We ran LDA on rhombohedral UAu2Sn [R-3m] (remark: doubtful: it includes the strain energy of another functional's geometry) and found that its formation enthalpy is -0.13 eV atom⁻¹. When tetragonal TaZnAl2 [I4/mmm] is calculated with PBEsol, the formation enthalpy is -0.19 eV atom⁻¹. We ran r2SCAN on trigonal BaIrPbO6 [P312] and found that its formation enthalpy is -1.40 eV atom⁻¹. When orthorhombic ordered Ti1.5Hf1.5V [Immm] is calculated with MACE-MPA-0 (machine-learned potential), the formation enthalpy is 0.14 eV atom⁻¹. We ran r2SCAN on hexagonal Mg2RuGe [P63/mmc] and found that its formation enthalpy is -0.26 eV atom⁻¹. When tetragonal HfNb3Mo2 [P4/mmm] is calculated with r2SCAN, the formation enthalpy is -0.06 eV atom⁻¹. When monoclinic AcCo4O8 [C2/m] is calculated with r2SCAN+U, the formation enthalpy is -1.65 eV atom⁻¹. When MgZn2S3 [Pmn21] is calculated with r2SCAN, the formation enthalpy is -1.21 eV atom⁻¹. We ran HSE06+D3(BJ) on rhombohedral InGaSeTe [R3m] and found that its formation enthalpy is -0.46 eV atom⁻¹. We ran r2SCAN on tetragonal Ni2CdZn2Se5 [I-4m2] and found that its formation enthalpy is -0.52 eV atom⁻¹. We ran r2SCAN on rhombohedral NaTa(BO3)2 [R-3] and found that its formation enthalpy is -2.74 eV atom⁻¹. When monoclinic Ca2Ti3O8 [C2/m] is calculated with r2SCAN+rVV10, the formation enthalpy is -3.46 eV atom⁻¹. We ran r2SCAN+rVV10 on cubic MnS2 [Fd-3m] and found that its formation enthalpy is -0.79 eV atom⁻¹. In the lab, MnS2 (Pa-3) shows a formation enthalpy of -53.5 kcal/mol (298 K). When triclinic BaCuF6 [P-1] is calculated with r2SCAN, the formation enthalpy is -2.46 eV atom⁻¹. When triclinic Cu16In8Al8GeS31 [P1] is calculated with r2SCANh, the formation enthalpy is -0.80 eV atom⁻¹. We ran r2SCAN on Ti4RhIr3 [I4/mmm] and found that its formation enthalpy is -0.91 eV atom⁻¹. When tetragonal BaY4Zn5 [P4/mmm] is calculated with r2SCAN, the formation enthalpy is -0.32 eV atom⁻¹. We ran revPBE on CdI2-type MgI2 [P-3m1] (remark: it relaxed far from the starting structure) and found that its formation enthalpy is -1.06 eV atom⁻¹. Experimentally, it has a formation enthalpy of -86 kcal/mol, or -1.24 eV/atom (298 K). When spinel CdAl2O4 is calculated with RPA@r2SCAN, the formation enthalpy is -2.77 eV atom⁻¹. In experiments on it, the formation enthalpy is -2.838 eV/atom (298 K, Kubaschewski's thermochemical tables). We ran r2SCAN on Sc5Ir4Si10 [P4/mbm] and found that its formation enthalpy is -0.90 eV atom⁻¹. When SrPbCuO2F2 [Cmcm] is calculated with r2SCAN-L (remark: doubtful: it includes the strain energy of another functional's geometry), the formation enthalpy is -2.19 eV atom⁻¹. When CaCo4As12 [Im-3] is calculated with r2SCAN, the formation enthalpy is -0.34 eV atom⁻¹. We ran r2SCAN on perovskite ThTaN3 and found that its formation enthalpy is -1.49 eV atom⁻¹. When monoclinic HfZr2TiTe8 [P2/m] is calculated with TM (remark: doubtful: it includes the strain energy of another functional's geometry), the formation enthalpy is -0.87 eV atom⁻¹.